Calculated properties

formula, space group, case, method, remark, result, experiment
As3SeSn4, C2/m, -, r²SCAN+rVV10, -, mean Bader charge (Sn) 0.78 e; mean Bader charge (As) -0.76 e; mean Bader charge (Se) -0.84 e, -
Zr3Co8Cu intermetallic, R3m, -, r²SCAN, -, states at the Fermi level per eV per atom of its element (Zr 4d) 0.62; states at the Fermi level per eV per atom of its element (Co 3d) 1.05; states at the Fermi level per eV per atom of its element (Cu 3d) 0.13, -
NiPd6Ga, Cmmm, -, r²SCAN, -, elastic constant (C11) 207 GPa; elastic constant (C12) 154 GPa; elastic constant (C13) 145 GPa; elastic constant (C22) 208 GPa; elastic constant (C23) 153 GPa; elastic constant (C33) 199 GPa, -
Mg4O9Sb2, P-3c1, tungsten atom occupying an antimony lattice site (WSb), r²SCAN with HSE06 band edges, further charges may be stable, unpaired electrons (charge +1) 0.00; unpaired electrons (charge 0) 1, -
tellurium(IV) oxide, Pmc21, -, r²SCAN+rVV10, has imaginary modes; without LO-TO splitting, highest zone-center phonon 790 cm-1, "TeO2 (P43212): highest zone-centre phonon = 786 cm⁻¹ (single crystal, 85 K, Raman scattering)"
tantalum niobium copper silicide (TaNb4Cu4Si4), I4/m, -, r²SCAN, -, quadrupole coupling size (Nb) 32.4 MHz; highest NQR line (Nb) 5.36 MHz; field gradient Vzz (Cu) -1.25 ×10²¹ V/m²; field gradient's asymmetry (Cu) 0.01; quadrupole coupling size (Cu) 6.66 MHz; highest NQR line (Cu) 3.33 MHz, -
CaGe2NiSi, I4mm, -, r²SCAN, -, volume 17.4 Å³/atom, -
indium gallium phosphide (InGa3P4), P-43m, with the lattice vectors of InGa3As4, PBEsol, without LO-TO splitting, highest zone-center phonon 313 cm-1, -
SiGe, Amm2, -, PET-MAD-S 1.6 (machine-learned potential), -, lowest optical phonon at the zone centre (negative if imaginary) 76.25 cm⁻¹, -
C8H14MgN4O8, P21/c, -, r²SCAN+rVV10, -, distance to the next valence band 0.00 eV, -
LaCuZn2 intermetallic, Cmcm, -, r²SCAN, -, "electrons per atom (filled shells, Zn 3d) 9.9; band centre from the Fermi level (filled shells, Zn 3d) -7.42 eV", -
sodium iridium oxide (Na4IrO4), I4/m, -, r²SCAN, -, Curie Weiss temperature -49 K, "Curie-Weiss temperature = -74 K (fitted between 100 and 400 K, from the magnetic susceptibility, on a powder)"
disilver sulfide, Cmcm, -, r²SCAN with spin–orbit coupling, -, "undoped Seebeck coefficient (a, 900 K) -593 μV/K; undoped Seebeck coefficient (b, 900 K) 188 μV/K; undoped Seebeck coefficient (c, 900 K) -648 μV/K", -
lithium aluminum titanium oxide (LiAlTiO4), P4122, -, r²SCAN, -, electronic permittivity by r2SCAN 3.75, -
Ac2Br3N, Ibam, -, r²SCAN with spin–orbit coupling, -, valence spin splitting 0.00 meV; valence spin splitting coefficient α 0.00 eV Å; conduction spin splitting 0.00 meV; conduction spin splitting coefficient α 0.00 eV Å, -
ScCrPd4Ga2, P4/mmm, -, r²SCAN, -, elastic constant (C11) 169 GPa; elastic constant (C12) 141 GPa; elastic constant (C13) 128 GPa; elastic constant (C33) 194 GPa; elastic constant (C44) 74.4 GPa; elastic constant (C66) 75.2 GPa, -
Cs2LiRhF6, P-3m1, -, MS-B86bl, -, calculated band gap 2.84 eV, -
titanium phosphide (Ti5P3), P63/mcm, -, r²SCAN, -, density 4.77 g/cm³, density = 4.82 g/cm³ (X-ray)
Zr2Ni2Zn3, C2/m, -, r²SCAN, -, nearest neighbours (Ni–Ni) 2.38 Å; nearest neighbours (Ni–Zn) 2.41 Å; nearest neighbours (Zr–Ni) 2.57 Å, -
Co3Cu2Al8 intermetallic, Cmmm, -, r²SCAN, -, plasma frequency 4.72 eV; rms Fermi velocity 6.05 ×10⁵ m/s; resistivity times mean free path 14.2 ×10⁻¹⁶ Ω m²; lowest plasma frequency 3.88 eV; highest plasma frequency 5.32 eV; resistivity times mean free path along best axis 11.3 ×10⁻¹⁶ Ω m², -
chalcopyrite copper thiogallate, -, -, HSE06, -, lowest optical phonon at the zone centre (negative if imaginary) 80.37 cm⁻¹, -
Sc4RuGa3 intermetallic, P4/mmm, -, r²SCAN, -, absorption of a small sphere in water (400 to 700 nm) 12 μm²/μm³; absorption of a small sphere in water (700 to 1350 nm) 3.1 μm²/μm³, -
CdSeTe3Zn3, Amm2, -, PBEsol, without LO-TO splitting, highest zone-center phonon 196 cm-1, -
Fr2RbCeCl6, Fm-3m, -, r²SCAN+U shifted to the HSE06 gap, -, onset of direct absorption at 10 per μm 7.69 eV; direct absorption at 589 nm 0.00 per μm; efficiency of an ideal solar cell 0.5 μm thick by direct absorption 0.0 %, -